DFT results

Q: What does r²SCAN+rVV10 give for FeV₂TeS₅ (space group Cm) (remark: doubtful)?
A: The magnetization M is 0.22 μB per atom.

Q: What does DFT (r2SCAN) give for YZrB₄ (space group P6/mmm)?
A: The heat of formation is -0.85 eV atom⁻¹.

Task: estimate the r²SCAN+rVV10 result for SrGa₂BiAs (space group P2/m).
Answer: volume 27.6 A^3/atom

Q: What does TM give for PtGe (space group R-3m) (remark: doubtful: it includes the strain energy of another functional's geometry)?
A: The heat of formation is -0.34 eV atom⁻¹.
Experimentally, PtGe (Pnma) has a formation enthalpy of -91 kJ/mol (by direct synthesis calorimetry).